First-principles data

C$_{17}$H$_{18}$N$_{2}$O$_{3}$ (space group P-1, no. 2) by r2SCAN => r2SCAN gap without the coupling 2.50 eV
RbCu(SeO4)2 (space group C2/m) by r2SCAN => r2SCAN gap without the coupling 0.86 eV
BiPdSbO6 (space group P312) by r2SCAN => r2SCAN gap without the coupling 1.21 eV
Rb2KCd2Cl7 (space group I4/mmm) by r2SCAN => r2SCAN gap without the coupling 3.24 eV
Y$_{2}$SCl$_{4}$ (space group C2/c, no. 15) by r2SCAN => r2SCAN gap without the coupling 3.91 eV
TlReO2F4 (space group P-421m) by r2SCAN => r2SCAN gap without the coupling 2.99 eV
ZnTeO3 (space group P21/c) by r2SCAN => r2SCAN gap without the coupling 2.92 eV
LaBiOS2 (space group P4/nmm) by r2SCAN => r2SCAN gap without the coupling 1.04 eV [experiment: band gap 1.0 eV (tetragonal layered, CeOBiS2 type, powder, diffuse reflectance)]
KNaAs$_{3}$ (space group Fmmm, no. 69) by r2SCAN => r2SCAN gap without the coupling 0.16 eV
CsAcF$_{4}$ (space group P4/mmm, no. 123) by r2SCAN => r2SCAN gap without the coupling 6.73 eV
RbCuH$_{2}$F$_{8}$ (space group C2/m, no. 12) by r2SCAN => r2SCAN gap without the coupling 1.13 eV
BaIn$_{2}$F$_{8}$ (space group C2/m, no. 12) by r2SCAN => r2SCAN gap without the coupling 4.73 eV
BaLaSb$_{2}$Te$_{6}$ (space group P2$_{1}$/c, no. 14) by r2SCAN => r2SCAN gap without the coupling 0.21 eV
Ca$_{2}$YSbO$_{6}$ (space group R3, no. 146) by r2SCAN => r2SCAN gap without the coupling 4.60 eV